Within r²SCAN, orthorhombic YBC [#58] is found to have a ΔE_f of -0.58 eV per atom.

tetragonal LaGdO2Cl2 [#99] was studied in r²SCAN, where its density equals 5.95 g/cm³, its decomposition energy (negative if stable) equals 13 meV atom⁻¹ and its E_coh equals 6.14 eV per atom.

Within r²SCAN, La3ThPt3 [R-3c] is found to have a ΔE_f of -1.13 eV per atom.

triclinic MgBH2F2(BF4) [#1] was studied in a hybrid's calculation of manganese's light (HSE06 ΔSCF on r2SCAN+U's structure, scaled to measurement), where its Mn²⁺ photoluminescence (PL) energy equals 2.20 eV.